r2SCAN+D4 predicts that HfZrCl6 [P-31m] has a density ρ of 3.72 g/cm^3 and an E_compound − E_competing phases of 41 meV atom⁻¹.

r2SCAN+rVV10 predicts that chalcopyrite-type CuPN2 has a heat of formation of -0.33 eV atom⁻¹.

r²SCAN predicts that CsKH2F4 [I422] has a directionally averaged hole effective mass (harmonic mean) of 3.019 m_e.

VASP (PBEsol with hybrid band edges) gives WSe2, doped with 10^19.3 cm⁻³ Ta, grown at 1100 °C with anion share 0.3 and 10^−3.5 bar of hydrogen, annealed at 425 °C a log10 of the free hole concentration p in cm⁻³ of 18.30, an acceptor depth of 0.158 eV, a log10 of the solid solubility limit in atoms/cm³ of 20.84 and a supersaturation in energy terms of -0.942 eV.

GGA-PBE gives MgHfBi2 [R-3m] a D(E) averaged from about 0.2 eV below to about 0.2 eV above E_F of 0.361 states/eV per atom and a ⟨v_F⟩ of 5.563 10⁵ m/s.

r²SCAN predicts that cubic YSn3 has a Voigt-Reuss-Hill Poisson ratio ν_VRH of 0.361, a longitudinal sound velocity v_l (polycrystalline) of 3.519 km/s, a polycrystalline transverse sound velocity of 1.641 km/s and a Debye temperature (elastic) of 185.9 K. In experiments on it, the Debye temperature is 210 K (calorimetric).

HSEsol predicts that CdAlGeN3 [Cc] has a calculated direct gap E_g^dir of 3.37 eV, a density ρ of 5.94 g/cm^3 and an E_compound − E_competing phases of 16 meV atom⁻¹.

GGA-PBEsol predicts that Ni8GeSi7 [Pm] (under uniaxial strain of +4.5% in the [100] direction) has a calculated VBM–CBM gap of 0.00 eV.

LDA gives CaCu5-type YCu5 a lowest q = 0 optical phonon frequency ν_opt (minus sign if imaginary) of 47.92 cm^-1.

HSE06 gives IrTeBr [P6_3mc] a calculated VBM–CBM gap of 2.16 eV.

GGA-PBEsol gives rocksalt RbCl a compression modulus of 17 GPa. Experimentally, it has a bulk modulus of 16.3 GPa (rock salt, 298 K, adiabatic, from single-crystal elastic constants, ultrasonic pulse).

PET-MAD-S 1.6 (machine-learned potential) predicts that cassiterite (SnO2) ((001) plane strained biaxially by -1.6%) has a ΔE vs. the undeformed cell of 6.338 meV atom⁻¹ and an average in-plane stress (tensile positive) of -5.384 GPa.

r2SCAN+D4 predicts that α-MoO3 has a net magnetization of 0.00 μB/atom.

r²SCAN predicts that LuPdAgSn [F-43m] has a density ρ of 10.89 g/cm^3, an E_compound − E_competing phases of 87 meV atom⁻¹, a cohesion energy of 4.24 eV atom⁻¹ and a density of states at the Fermi energy of 0.30 per eV per atom.

r2SCAN+U predicts that AgVCl3 [R-3] has a calculated direct gap E_g^dir of 2.52 eV.

EAM (force field) predicts that the (010) surface of TaWMo [Fmm2] (thickness t = 11.3 Å) has a surface energy γ of 2.25 J/m^2.

HSE06 gives RhSeCl [C2/m] a calculated VBM–CBM gap of 1.95 eV. Experiment gives RhSeCl (P63mc) a band gap of 1.4 eV (powder, 295 K, transmission EELS onset).

r2SCAN+rVV10 predicts that Lu2ThZrSb2 [C2/m] has a largest atomic magnetic moment of 0.68 μB, a net magnetization of 0.00 T, a magnitude of the spin polarization at the Fermi level of 0.0 % and a FM stabilisation energy against the most favourable competing order of -36.2 meV per magnetic atom.

r2SCAN+rVV10 predicts that KInCl2 [Fm-3m] has a net magnetization of 0.00 μB/atom.

vdW-DF3-opt2 gives Au3SBr [R3m] a density ρ of 9.23 g/cm^3 and an E_compound − E_competing phases of 123 meV atom⁻¹.

PBE0@PBE predicts that KLiSe [P4/nmm] has a calculated VBM–CBM gap of 4.32 eV.

r²SCAN predicts that KCuIn2Se4 [Cc] has a heat of formation of -0.79 eV atom⁻¹.

r²SCAN gives double perovskite Ba2NiMoO6 [Fm-3m] a density ρ of 6.69 g/cm^3, an E_compound − E_competing phases of -24 meV atom⁻¹ and a cohesion energy of 5.66 eV atom⁻¹.

r²SCAN predicts that Ag3BaS2F [P-6m2] has a net magnetization of 0.00 μB/atom.